Computed values

| compound | space group | system | functional | remark | result | measured |
|---|---|---|---|---|---|---|
| B1 Se3 Tl1 | Cc | - | r²SCAN + SOC | - | valence spin splitting 0.00 meV; conduction spin splitting 33 meV | - |
| HgIn4Te2Se | P2/m | - | r²SCAN+rVV10 | - | elastic constant (C44) 23.4 GPa; elastic constant (C55) 24.2 GPa; elastic constant (C66) 16.0 GPa; elastic constant (C15) -9.9 GPa; elastic constant (C25) 9.6 GPa; elastic constant (C35) 0.8 GPa | - |
| ordered Ba0.2Sr0.5Ca0.3 | C2/m | - | DFT (r2SCAN) | - | net moment 0.00 μB/atom | - |
| open-framework Si (Si24) | Cmcm | +1.6% uniaxial strain along [010], other dimensions held | DFT (PBEsol) | - | calculated band gap 0.44 eV | unstrained Si (Cmcm): band gap = 1.29 eV (powder, optical absorption edge) |
| Ag2 Cd1 Ga2 S8 Zn3 | P1 | vacant Zn site (Va_Zn), 1a site (0.49, 0.83, 0.76), most favorable growth conditions for the defect | r²SCAN with HSE06 band edges | further charges may be stable | formation energy with Fermi level at valence band top (charge +2) 1.64 eV; formation energy with Fermi level at valence band top (charge 0) 2.43 eV; formation energy with Fermi level at valence band top (charge -1) 2.76 eV; formation energy with Fermi level at valence band top (charge -2) 3.76 eV | - |
| Am1 P2 Rb3 S8 | P21 | - | r²SCAN+rVV10 | - | energy of formation -1.19 eV/atom | - |
| Pnma CaZrO3(001) on P42/mnm SnO2(100) | - | - | r²SCAN+rVV10 with HSE06 band edges | - | valence offset (film less substrate) -0.340 eV; conduction offset (film less substrate) 2.44 eV | - |
| MoVN | P3m1 | - | DFT (LDA) | - | energy of formation -0.95 eV/atom | - |
| thallous molybdate | C2 | - | DFT (r2SCAN) | - | electrons per atom (filled shells, Tl 6s) 1.8; band centre from the valence band top (filled shells, Tl 6s) -2.69 eV; electrons per atom (filled shells, Tl 6p) 0.6; band centre from the valence band top (filled shells, Tl 6p) -2.99 eV; electrons per atom (filled shells, Mo 4d) 3.5; band centre from the valence band top (filled shells, Mo 4d) -4.04 eV | - |
| Cd1 Hg2 S4 Zn1 | Cm | -1% [100] uniaxial strain | Stillinger-Weber (force field) | - | energy relative to the unstrained cell 0.580 meV/atom; uniaxial stress, positive in tension -0.795 GPa | - |
| F8 In2 Zn3 | C2/m | negative charge carriers (e⁻) | r²SCAN + SOC | - | highest power factor over relaxation time (300 K) 15 ×10¹⁰ W/(m K² s); highest power factor over relaxation time (600 K) 39 ×10¹⁰ W/(m K² s); highest power factor over relaxation time (900 K) 63 ×10¹⁰ W/(m K² s) | - |
| Nb1 O8 P2 Pb1 | C2/m | - | DFT (r2SCAN) | - | field gradient Vzz (Pb) -15.6 ×10²¹ V/m²; field gradient's asymmetry (Pb) 0.74; field gradient Vzz (Nb) -8.45 ×10²¹ V/m²; field gradient's asymmetry (Nb) 0.60; quadrupole coupling size (Nb) 65.4 MHz; highest NQR line (Nb) 10.6 MHz | - |